Computed values

With HSE06 hybrid DFT, we obtain for KPuIrO6 (space group C2/m) a calculated band gap E_g of 0.00 eV.
With r2SCAN+rVV10, we obtain for AgScTe3 (space group P21/m) a formation enthalpy of -0.64 eV/atom.
Calculations on La2YSe4 (space group Cmcm) with r2SCAN+rVV10 yield a shortest Y–Se distance of 2.88 Å and a shortest La–Se distance of 2.94 Å.
With PET-OMat-S (machine-learned potential), we obtain for hexagonal Mn3Ge (+2.4% equibiaxial strain in (11-20)) a lowest q = 0 optical phonon frequency ν_opt (minus sign if imaginary) of 53.40 cm-1.
Calculations on C12H24HgI2O6 (space group C2/m) with r2SCAN+rVV10 yield a m_e* of 1.10 m_0.
Calculations on antiperovskite Co3GaN with r2SCAN + spin-orbit coupling yield a μ_orb of Co (spins ∥ a) of 0.009 μB and a μ_orb of N (spins ∥ a) of 0.003 μB.
In experiments on C6H12MnO14P2 (P-1), the volume is 9.82 Å³/atom (diffraction). With r2SCAN+U+rVV10, we obtain for C6H12MnO14P2 (space group P-1) a cell volume per atom of 9.2 Å^3/atom.
In the lab, CdGeAs2 (I-42d) shows a Debye temperature of 241 K (calorimetric, specific heat). With HSEsol, we obtain for chalcopyrite CdGeAs2 (space group I-42d) a Debye temperature of 279 K.
Calculations on F incorporated on the O sublattice (F_O) in γ-dicalcium silicate (space group Pnma) (4c site (0.04, 0.25, 0.7)) with r2SCAN with HSE06 band edges yield an E_ZPL (hole capture, initial charge -1) of 4.31 eV, a relaxation energy E_rel (hole capture, initial charge -1) of 1.62 eV, an average vibrational quantum for hole capture by a center of charge -1 of 66 meV, a classical activation energy for non-radiative capture of a hole by the defect with charge -1 of 1.12 eV, a PL peak position for radiative hole capture by the -1 charge state of 2.69 eV and a spectral width of the emission at room temperature (h⁺ capture, initial q = -1) of 0.83 eV.
Calculations on K2IrCl5·H2O (space group Pnma) with r2SCAN meta-GGA yield an absolute value of the nuclear quadrupole coupling constant of oxygen of 8.91 MHz, a max. NQR freq. (O) of 2.59 MHz, an EFG V_zz (H) of 3.39 ×10²¹ V/m², a H-site field-gradient asymmetry parameter of 0.14, an absolute value of the nuclear quadrupole coupling constant of hydrogen of 0.234 MHz and a max. NQR freq. (H) of 0.183 MHz.
Calculations on PrNdF6 (space group P321) with r2SCAN meta-GGA yield a shear modulus of 52 GPa and a modulus of elasticity of 136 GPa.
Calculations on Sr3Mg2Zn (space group P4/mmm) with r2SCAN meta-GGA yield a single-crystal elastic constant C11 of 35.3 GPa, a single-crystal elastic constant C12 of 14.3 GPa, a single-crystal elastic constant C13 of 18.5 GPa, a single-crystal elastic constant C33 of 30.1 GPa, a single-crystal elastic constant C44 of 22.0 GPa and a single-crystal elastic constant C66 of 17.7 GPa.
With HSE06 + spin-orbit coupling, we obtain for holes in MgSnN2 (space group Pna21) a maximum power factor per unit relaxation time (PF/τ) for Seebeck magnitudes ≥ 100 μV/K at room temperature of 9.0 ×10¹⁰ W/(m K² s).
With optB86b-vdW, we obtain for vanadium incorporated on the Mo sublattice (14-fold site) in Ta2Mo3 (space group I4/mmm) (site fraction 1/15) a density of electronic states g(E) within roughly 0.4 eV on either side of the Fermi level of 0.632 states/eV per atom.
Calculations on RbLiCoBr4 (space group P21/m) with HSE06 hybrid DFT yield a maximum absolute local magnetic moment on Co (atomic-sphere integration) of 2.60 μB.
Calculations on RhCu2 (space group P-3m1) with DFT (PBEsol) yield a lowest q = 0 optical phonon frequency ν_opt (minus sign if imaginary) of 102.0 cm-1, a 300 K lattice-scattering resistivity in the basal plane of 9.731 μΩ-cm, an e-ph resistivity at room temperature (I ∥ c) of 7.540 μΩ-cm, a λ of 0.264 and an electron mean free path λ (300 K) of 9.586 nm.
With r2SCAN meta-GGA, we obtain for Y3Au4In2 (space group Amm2) a shear modulus of 37.2 GPa, a modulus of elasticity of 98.8 GPa, a Poisson's ratio σ of 0.33, a ρ of 10.6 g/cm^3, a K of 94.2 GPa and a universal elastic anisotropy (A_U) of 0.48.
Calculations on Hf3CN2 (space group Immm) with r2SCAN meta-GGA yield a width of the energy range where the principal components of Re ε differ in sign of 0.00 eV and a mean imaginary part of the interband dielectric function from 800 to 2500 nm of 13.
Calculations on RbInO2 (space group R-3m) with r2SCAN meta-GGA yield a formation enthalpy of -1.77 eV/atom.
With r2SCAN+rVV10, we obtain for the Ga3PO7(11-20)/AgCu2PS4(010) interface a work of separation per unit area of 0.59 J/m², a minimum atom–atom distance between film and substrate of 1.99 Å and a potential step due to the interface dipole of 0.04 eV.
Calculations on AgBS2 (space group I-42d) (-1% equibiaxial strain in (001)) with DFT (PBEsol) yield an E(ε) − E(0) of 1.186 meV atom⁻¹ and an average in-plane normal stress (+ tensile, − compressive) of -1.174 GPa.
With r2SCAN meta-GGA, we obtain for the (100) surface of BaLaMn2O6 (space group P4/mmm) (ending in BaLaO2 over Mn2O4 and, on the other side, ending in Mn2O4 over BaLaO2) an average surface energy of 1.40 J/m² and an azimuthally averaged mean surface stress (tensile > 0) of 3.1 N/m.
Calculations on Ba2Sr3Al6 (space group P-6m2) with r2SCAN meta-GGA yield a formation enthalpy of -0.26 eV/atom.
Calculations on LaW2Al4 (space group I4/mmm) with TPSS yield a cell volume per atom of 17.8 Å^3/atom.
With r2SCAN meta-GGA, we obtain for LaCuZn2 (space group F-43m) a L* value of 84, a CIE a* of 1, a colour coordinate b* of 11 and a C* (CIELAB color) of 11.
With r2SCAN+rVV10, we obtain for amorphous Al0.58Sr0.22Hf0.2O1.49 (remark: a learned potential made the glass) a mass density of 4.81 g/cm^3.
With SG4, we obtain for Mg4S2SeTe (space group Cm) a highest Γ-point phonon frequency of the simulation cell of 330.3 cm-1.
As measured, Cd0.6Mg0.4Te (alloy, F-43m) has a band gap of 2.35 eV (film, 5 K). With vdW-DF2, we obtain for Mg2Cd3Te5 (space group I-4m2) a calculated lowest direct bandgap of 0.775 eV.
Calculations on AgUSe3 (space group R-3) with r2SCAN+rVV10 shifted to the HSE06 gap yield a calculated absorption onset energy minus bandgap of 0.19 eV, a direct absorption onset at α = 10 μm⁻¹ of 1.75 eV, an α at 589 nm (direct transitions only) of 24 per μm and an ideal PCE at 0.5 μm absorber thickness (direct transitions only) of 25.5 %.
Calculations on LaNiRhSb2 (space group P4/nmm) with r2SCAN meta-GGA yield a lanthanum 5d occupation number per atom of 2.2, a normalized first moment of the occupied La 5d projected density of states about E_F of -2.72 eV, a lanthanum 4f occupation number per atom of 0.2, a normalized first moment of the occupied La 4f projected density of states about E_F of -1.84 eV, a nickel 3d occupation number per atom of 9.0 and a normalized first moment of the occupied Ni 3d projected density of states about E_F of -2.15 eV.
Calculations on ZrSn2S4Se2 (space group Cm) (+0.75% biaxial strain in the (010) plane) with r2SCAN+D3(BJ) yield a lowest q = 0 optical phonon frequency ν_opt (minus sign if imaginary) of 40.88 cm-1.
Calculations on La8Ru2Zn (space group C2/m) with r2SCAN meta-GGA yield a La 5d partial density of states at the Fermi level per eV per La atom of 1.00, a La 4f partial density of states at the Fermi level per eV per La atom of 0.084, a Ru 4d partial density of states at the Fermi level per eV per Ru atom of 0.27 and a Zn 3d partial density of states at the Fermi level per eV per Zn atom of 0.015.